Simulation summary

Within HSEsol, CsAuSb (Cmcm) is found to have a net magnetic moment of 0.0 μB/atom.
Within r2SCAN, HfTaN2 (P-6m2) is found to have a phonon-limited resistivity at 300 K of 29 μΩ cm.
fergusonite LaNbO4 (C2/c) (at 8 GPa) was studied in PBE, where its volume equals 13 Å³/atom. Experiment gives LaNbO4 (C2/c) at ambient pressure a volume of 13.85 Å³/atom (diffraction).
CdMnSe2 (Cm) (+1.5% [001] uniaxial strain) was studied in PBEsol (remark: doubtful), where its hole mass (harmonic mean over directions) equals 0.654 m_e.
Within LAK, Ca2FeTaO6 (P4/mmm) (remark: doubtful: it includes the strain energy of another functional's geometry) is found to have a formation energy of -2.9 eV/atom.
rutile GeO2 (P4_2/mnm) (+1.5% (001) biaxial strain, out-of-plane dimension fixed) was studied in rigid-ion Morse (force field), where its energy relative to the unstrained cell equals 7.653 meV/atom and its mean in-plane stress, positive in tension equals 8.271 GPa.
Within PBEsol, In2AlNP2 (Imm2) is found to have a density of 4.706 g/cm³, a mean distance to the nearest neighbour of 2.272 Å, a lattice constant a of 3.753 Å, a lattice constant b of 3.935 Å, a lattice constant c of 15.89 Å and a mean distance from the In site to its 4 nearest neighbours of 2.431 Å.
RbHS·H2O (Cmc2_1) was studied in HSE06, where its theoretical least direct gap equals 4.74 eV.
LiBaAsP6 (P2_1/m) (gap: HSE06, wavelength: 589, thickness: 500) was studied in r²SCAN with independent particles and HSE06's gap, where absorption reaches 1 per μm, where its photon energy at which absorption reaches 1 per μm equals 2.44 eV.
Within r²SCAN+D4, Hg3F2 (Pa-3) is found to have a formation energy of -0.9 eV/atom.
Within PBEsol, CuRu3 (P4/mmm) is found to have a volume of 13 Å³/atom.
KBr2Cl (C2/m) was studied in r2SCAN, where its electronic permittivity equals 4.31.
Within r2SCAN, orthorhombic PdSn is found to have a net magnetic moment of 0.0 μB/atom.
YIr4B4 (P4_2/nmc) was studied in PBE, where its net magnetic moment equals 0.0 μB/atom.
YTlTe2 (R-3m) was studied in PBEsol, where its lattice constant a equals 4.361 Å, its lattice constant c equals 24.01 Å, its density equals 6.909 g/cm³ and its mean distance to the nearest neighbour equals 3.144 Å. As measured, it has a = 4.47, c = 24.32 Å (α-NaFeO2 type) and a density of 6.49 g/cm³ (α-NaFeO2 type, X-ray density).
Within r2SCAN, wurtzite BP (11-20) (P6_3mc) is found to have a surface energy of 1.7 J/m2.
Within HSEsol, AgI (P3m1) is found to have a volume of 34 Å³/atom. In the lab, AgI (P6mm) shows a volume of 34.45 Å³/atom (diffraction).
InOOH-type ScO(OH) was studied in r2SCAN, where its formation energy equals -2.8 eV/atom. When ScO(OH) (orthorhombic) is measured, the formation enthalpy is -1093.3 kJ/mol (298 K).
Within r²SCAN+rVV10, CsInAs (P4/nmm) is found to have a formation energy of -0.5 eV/atom.
VNi2 (Fd-3m) was studied in r2SCAN, where its density equals 8.02 g/cm³, its energy above competing phases equals 137 meV/atom, its cohesive energy equals 4.75 eV/atom and its states at Fermi level equals 1.24 per eV per atom.
CaInAlTe4 (P4/nbm) (start: r²SCAN) was studied in G0W0@r²SCAN, where its least direct gap by G0W0 from r2SCAN equals 1.90 eV and its excess of the least direct gap over the band gap by G0W0 from r2SCAN equals 0.32 eV.
B2PSb (R3m) (+3% [0001] uniaxial strain) was studied in PBEsol, where its lattice constant a equals 3.441 Å, its lattice constant c equals 17.50 Å, its density equals 4.840 g/cm³, its mean distance to the nearest neighbour equals 2.046 Å, its shortest distance from B to its first shell of neighbours equals 1.959 Å and its longest distance from B to its first shell of neighbours equals 2.341 Å.
Within PBEsol, a neutral Cr vacancy in MgCr2O4 (I41/amd) (28-atom cell) is found to have a theoretical widest gap near the Fermi level of 0.876 eV and a theoretical gap between filled and empty levels of 0.000 eV. Experiment gives MgCr2O4 (Fd-3m) an optical gap of 1.95 eV (nanostructure, diffuse reflectance).
Within r²SCAN+rVV10, TlAcTe2 (R-3m) is found to have a lowest optical vibration at Γ of 42 cm⁻¹ and a top vibration frequency of 137 cm⁻¹.